NiPd3 (space group #129), (102) facet
functional: r²SCAN
surface energy σ: 1.8 J/m^2

Ba3(VO)2(PO4)4 (space group #2), Ba_{i} defect
functional: r2SCAN with HSE06 band edges
remark: further charges may be stable
unpaired electron count at charge +2: 0.00
unpaired electron count at charge +1: 1

C7H5O2I (space group #4)
functional: r2SCAN+rVV10
minimum hydrogen–oxygen bond distance d_min: 1.00 Å
minimum carbon–hydrogen bond distance d_min: 1.08 Å
minimum carbon–oxygen bond distance d_min: 1.25 Å
C–C nearest-neighbor distance: 1.37 Å
minimum carbon–iodine bond distance d_min: 2.12 Å

α-GaN, nearest-neighbor Li_{Ga}–P_{N} pair
functional: HSE06
remark: Li_Ga–P_N(+4) can rearrange into a lower defect; Li_Ga–P_N(+4) has rearranged away from the named sites; Li_Ga–P_N(+2) can rearrange into a lower defect; Li_Ga–P_N can rearrange into a lower defect
(4+/2+) level relative to the valence band maximum: 0.10 eV
(4+/2+) level's depth below the conduction band minimum: 3.10 eV

CuTaO3 (space group #167)
functional: r2SCAN+rVV10
volume: 11 Å3/atom

a-Ga0.7Ta0.3O1.8 gate dielectric on GaN
functional: r²SCAN
remark: a learned potential made the glass
dielectric film density: 5.686 g/cc
high-frequency dielectric constant of the insulator: 3.416

Ag2Sc2PuS6 (space group #12)
functional: r²SCAN
splitting between the top valence band and the next same-spin band: 0.03 eV

Y5Ir2Ge (space group #140)
functional: r²SCAN
ρλ product along the least favorable axis: 24.1 ×10⁻¹⁶ Ω m²

Ba2GaSi (space group #11)
functional: r²SCAN
net magnetization: 0.054 T
spin polarization at EF: -38 %

Ba3Al2(HPO3)6 (space group R-3)
functional: r²SCAN
minimum hydrogen–phosphorus bond distance d_min: 1.40 Å
minimum phosphorus–oxygen bond distance d_min: 1.51 Å
minimum aluminum–oxygen bond distance d_min: 1.87 Å
minimum barium–oxygen bond distance d_min: 2.72 Å

rhombohedral InSe(0001) deposited on monoclinic Al2O3(100)
functional: r2SCAN+rVV10 with HSE06 band edges
VBM of InSe relative to Al2O3: 2.23 eV
CBM of InSe relative to Al2O3: -3.28 eV

Ba3Ho2Cu2PtO10 (space group #12)
functional: r2SCAN and HSE06
position of the strongest infrared absorption band: 569 1/cm
absolute infrared intensity of the most intense band: 1891 km/mol
total infrared absorption intensity: 10957 km/mol
maximum polar-mode LO frequency ωLO: 667 1/cm

Ca3Zr2SnN6 (space group C2/m)
functional: r²SCAN
average ħω_LO: 71 meV

VN on top of AlN(000-1)
functional: r2SCAN with HSE06 band edges
remark: this method failed its lab check
barrier height ΦBn: 3.11 eV
barrier height ΦBp: 2.50 eV

CuC4N10H10Cl2 (space group #2)
functional: r2SCAN+rVV10
minimum nitrogen–hydrogen bond distance d_min: 1.02 Å
minimum carbon–hydrogen bond distance d_min: 1.09 Å
N–N nearest-neighbor distance: 1.30 Å
minimum carbon–nitrogen bond distance d_min: 1.33 Å
minimum copper–nitrogen bond distance d_min: 1.96 Å
minimum copper–chlorine bond distance d_min: 2.32 Å

C17H16N2 (space group #2), S_{N} defect, 2i site at (0.17, 0.87, 0.19), in equilibrium with the host's decomposition products
functional: r2SCAN+rVV10 with HSE06 band edges
defect formation energy of the 0 charge state for EF at the valence band edge: 0.76 eV
defect formation energy of the -1 charge state for EF at the valence band edge: 4.00 eV

Ti5VC3N3 (space group Pm)
functional: r²SCAN
D(E) averaged from about 0.4 eV below to about 0.4 eV above EF: 0.372 states/eV per atom

FeGe2 (space group I4/mcm), -1.6% uniaxial strain along [001]
functional: r2SCAN+rVV10
D(E) averaged from about 0.2 eV below to about 0.2 eV above EF: 0.390 states/eV per atom
spin polarisation near the Fermi level: -6.20 %
maximum local spin moment: 1.954 Bohr magnetons
experiment: unstrained FeGe2 (I4/mcm): ordered moment 1.2 μB (for Fe)

NiRhAl2 (space group #51)
functional: r²SCAN
interband part of Im ε(ω) at a photon energy of 0.5 eV: 55
interband part of Im ε(ω) at a photon energy of 0.75 eV: 30
interband part of Im ε(ω) at a photon energy of 1 eV: 35
interband part of Im ε(ω) at a photon energy of 1.25 eV: 25
interband part of Im ε(ω) at a photon energy of 1.5 eV: 16
interband part of Im ε(ω) at a photon energy of 2 eV: 11

Co2AlGe2 (space group #164)
functional: r²SCAN
bulk modulus K: 152 GPa

MoMn4Ru (space group #216)
functional: r²SCAN
molybdenum 4d density of states at the Fermi energy per eV per molybdenum atom: 0.83
manganese 3d density of states at the Fermi energy per eV per manganese atom: 0.88
ruthenium 4d density of states at the Fermi energy per eV per ruthenium atom: 0.92

Ba2TiS4 (space group #62)
functional: r2SCAN+rVV10 shifted to the HSE06 gap
direct optical absorption onset E_onset at 1 μm⁻¹: 3.21 eV
theoretical absorption onset relative to the band gap: 0.25 eV
direct optical absorption onset E_onset at 10 μm⁻¹: 3.38 eV
α_direct at λ = 589 nm: 0.00 per μm
ideal solar cell efficiency η (thickness L = 0.5 μm, direct absorption): 2.7 %

Hf2NiPt9 (space group P4/mmm)
functional: r²SCAN
minimum nickel–platinum bond distance d_min: 2.76 Å
Pt–Pt nearest-neighbor distance: 2.76 Å
minimum hafnium–platinum bond distance d_min: 2.78 Å

LiBiBO3 (space group #2)
functional: r²SCAN
Bi NQCC (absolute value): 1252 MHz
highest ν_NQR(Bi): 207 MHz
boron electric field gradient (Vzz): 3.01 ×10²¹ V/m²
electric field gradient asymmetry η at the boron nucleus: 0.08
B NQCC (absolute value): 2.95 MHz
highest ν_NQR(B): 1.48 MHz